Q: What does PBEsol+DMFT give for Y3Rh2ZnIn3 (P-62m, #189)?
A: The electronic specific-heat coefficient γ is 11.790 mJ/(mol K²).

Task: estimate the PBEsol+DMFT result for RhPd4Ni4 (I4/mmm, #139).
Answer: electronic specific-heat coefficient γ 103.77 mJ/(mol K²)

Task: estimate the PBEsol result for chalcopyrite CuBTe2.
Answer: lowest zone-centre optic mode frequency (negative when imaginary) 67.69 cm⁻¹, direction-averaged CLTE at 300 K 7.843 10⁻⁶/K, average Grüneisen parameter at 300 K 1.095, molar heat capacity at constant pressure and 300 K 88.04 J/(mol K) and standard entropy at 298.15 K 124.00 J/(mol K)

Task: estimate the a learned potential, harmonic, at constant volume, on a structure that the potential relaxed and DFT didn't result for BaSrInO3Cl (P4/nmm, #129).
Answer: MLIP harmonic C_V(298 K) 152.6 J/(mol K)

Task: estimate the r2SCAN result for Ca2Au3Al4Si2 (Cmmm, #65).
Answer: formation energy relative to the convex hull 0.0 meV per atom, cohesive energy 4.09 eV per atom, density of states at the Fermi energy 0.34 per eV per atom, unrenormalized Sommerfeld coefficient γ_0 8.7 mJ/(mol K²), theoretical density 6.45 g/cm3 and ΔH_f (incl. SOC) -0.651 eV per atom

Q: What does r2SCAN give for LaNiSn (C2/m)?
A: The formation energy relative to the convex hull is 14 meV per atom, the cohesive energy is 4.58 eV per atom, the density of states at the Fermi energy is 0.71 per eV per atom, the unrenormalized Sommerfeld coefficient γ_0 is 5.04 mJ/(mol K²), the theoretical density is 7.49 g/cm3 and the ΔH_f (incl. SOC) is -0.638 eV per atom.
Experimentally, LaNiSn (Pnma) has a Sommerfeld coefficient of 11.4 mJ/(mol K²) (at low temperatures, from the heat capacity).

Q: What does r2SCAN give for Ca3Cu4Si4 (Immm)?
A: The formation energy relative to the convex hull is 74 meV per atom, the cohesive energy is 4.05 eV per atom, the density of states at the Fermi energy is 0.45 per eV per atom, the unrenormalized Sommerfeld coefficient γ_0 is 11.7 mJ/(mol K²) and the theoretical density is 4.27 g/cm3.

Task: estimate the r2SCAN+rVV10 result for defect chalcopyrite zinc aluminum telluride (ZnAl2Te4).
Answer: molar heat capacity at constant volume at 50 K 69.3 J/(mol K), molar heat capacity at constant volume at 100 K 114.8 J/(mol K), molar heat capacity at constant volume at 200 K 151.9 J/(mol K), molar heat capacity at constant volume at 298 K 163.1 J/(mol K), molar heat capacity at constant volume at 600 K 171.5 J/(mol K) and molar heat capacity at constant volume at 1000 K 173.6 J/(mol K)

Task: estimate the r2SCAN+rVV10 result for SrIn3Bi2 (C2/m).
Answer: formation energy relative to the convex hull 63 meV per atom, cohesive energy 2.83 eV per atom, density of states at the Fermi energy 0.29 per eV per atom, unrenormalized Sommerfeld coefficient γ_0 4.08 mJ/(mol K²), theoretical density 7.45 g/cm3 and ΔH_f (incl. SOC) -0.327 eV per atom

Q: What does PBEsol+DMFT give for a (100) slab of SrNiSi3 (I4mm, #107) (6.2 Å film)?
A: The electronic specific-heat coefficient γ is 6.585 mJ/(mol K²).

Q: What does r2SCAN+U+rVV10 give for MnSe2I12 (C2/m, #12)?
A: The formation energy relative to the convex hull is 100 meV per atom, the density of states at the Fermi energy is 0.32 per eV per atom, the unrenormalized Sommerfeld coefficient γ_0 is 11.2 mJ/(mol K²), the theoretical density is 4.13 g/cm3 and the ΔH_f (incl. SOC) is -0.075 eV per atom.

Task: estimate the r2SCAN result for Nb3AsSe3 (P63/m, #176).
Answer: formation energy relative to the convex hull 3 meV per atom, cohesive energy 5.21 eV per atom, density of states at the Fermi energy 0.53 per eV per atom, unrenormalized Sommerfeld coefficient γ_0 8.68 mJ/(mol K²) and theoretical density 6.44 g/cm3

Task: estimate the r2SCAN, harmonic, at constant volume result for IrPS (Pmn21, #31).
Answer: harmonic heat capacity C_V at 298 K (r2SCAN) 61.8 J/(mol K)

Q: What does r2SCAN+rVV10 give for michenerite (BiPdTe)?
A: The 50 K vibrational entropy is 21.6 J/(mol K), the 100 K vibrational entropy is 55.8 J/(mol K), the 200 K vibrational entropy is 102.0 J/(mol K), the 298 K vibrational entropy is 130.8 J/(mol K), the 600 K vibrational entropy is 182.4 J/(mol K) and the 1000 K vibrational entropy is 220.5 J/(mol K).

Q: What does r2SCAN give for Ni4CuAl5 (P4/mmm)?
A: The formation energy relative to the convex hull is 9 meV per atom, the cohesive energy is 4.64 eV per atom, the density of states at the Fermi energy is 0.34 per eV per atom, the unrenormalized Sommerfeld coefficient γ_0 is 8.1 mJ/(mol K²) and the theoretical density is 6.02 g/cm3.

Q: What does r2SCAN give for MgAg4Zn3 (P4/mmm, #123)?
A: The formation energy relative to the convex hull is 12 meV per atom, the cohesive energy is 2.28 eV per atom, the density of states at the Fermi energy is 0.24 per eV per atom, the unrenormalized Sommerfeld coefficient γ_0 is 4.56 mJ/(mol K²) and the theoretical density is 8.45 g/cm3.

Task: estimate the r2SCAN+U result for Tl3Co(NO2)6 (thallium cobaltinitrite) (Fm-3, #202).
Answer: 50 K vibrational entropy 121 J/(mol K), 100 K vibrational entropy 251 J/(mol K), 200 K vibrational entropy 442 J/(mol K), 298 K vibrational entropy 581 J/(mol K), 600 K vibrational entropy 873 J/(mol K) and 1000 K vibrational entropy 1124 J/(mol K)

Task: estimate the PBEsol+DMFT result for La2AuNi2 (Immm, #71).
Answer: electronic specific-heat coefficient γ 10.220 mJ/(mol K²)

Task: estimate the r2SCAN result for Ca2Au6Sn3 (P-62m, #189).
Answer: formation energy relative to the convex hull 85 meV per atom, cohesive energy 3.55 eV per atom, density of states at the Fermi energy 0.36 per eV per atom, unrenormalized Sommerfeld coefficient γ_0 9.2 mJ/(mol K²), theoretical density 10.43 g/cm3 and ΔH_f (incl. SOC) -0.418 eV per atom

Task: estimate the r2SCAN result for Hf4Fe2Sn5 (P2/m, #10).
Answer: formation energy relative to the convex hull 103 meV per atom, cohesive energy 4.83 eV per atom, density of states at the Fermi energy 0.40 per eV per atom, unrenormalized Sommerfeld coefficient γ_0 10.4 mJ/(mol K²), theoretical density 10.55 g/cm3 and ΔH_f (incl. SOC) -0.185 eV per atom

Q: What does PBEsol give for Te (tellurium) (P3121, #152) (at 0.5 GPa)?
A: The lowest zone-centre optic mode frequency (negative when imaginary) is 80.09 cm⁻¹, the direction-averaged CLTE at 300 K is 12.70 10⁻⁶/K, the linear thermal expansion coefficient perpendicular to the c axis at 300 K is 16.57 10⁻⁶/K, the α_c at 300 K is 4.961 10⁻⁶/K, the average Grüneisen parameter at 300 K is 1.090 and the molar heat capacity at constant pressure and 300 K is 24.82 J/(mol K).
Measurements on Te (P3121) at ambient pressure find a Grüneisen parameter of 1.28 (thermodynamic). Measurements on Te (hexagonal, P3121) at ambient pressure find a linear thermal expansion coefficient of 16.75 10⁻⁶/K (293 K). Measurements on Te (trigonal, P3121) at ambient pressure find a linear thermal expansion coefficient of 27.2 10⁻⁶/K (single crystal, in the basal plane, 293 to 373 K) and a linear thermal expansion coefficient of -1.6 10⁻⁶/K (single crystal, along c, 293 to 373 K). Measurements on Te (γ-Se type, P3121) at ambient pressure find a heat capacity of 25.6 J/(mol K).

Task: estimate the r2SCAN result for CrB-type calcium monosilicide (CaSi).
Answer: mass-specific heat capacity at 300 K 0.687 J/(g K) and electronic specific heat C_el 0.6 J/(mol K)

Task: estimate the r2SCAN result for Ga4TiO8 (C2/m, #12).
Answer: 50 K vibrational entropy 9 J/(mol K), 100 K vibrational entropy 46 J/(mol K), 200 K vibrational entropy 136 J/(mol K), 298 K vibrational entropy 221 J/(mol K), 600 K vibrational entropy 411 J/(mol K) and 1000 K vibrational entropy 567 J/(mol K)

Q: What does r2SCAN give for Zr3Ni3Sb4 (I-43d)?
A: The molar heat capacity at constant volume at 50 K is 73 J/(mol K), the molar heat capacity at constant volume at 100 K is 165 J/(mol K), the molar heat capacity at constant volume at 200 K is 222 J/(mol K), the molar heat capacity at constant volume at 298 K is 236 J/(mol K), the molar heat capacity at constant volume at 600 K is 246 J/(mol K) and the molar heat capacity at constant volume at 1000 K is 248 J/(mol K).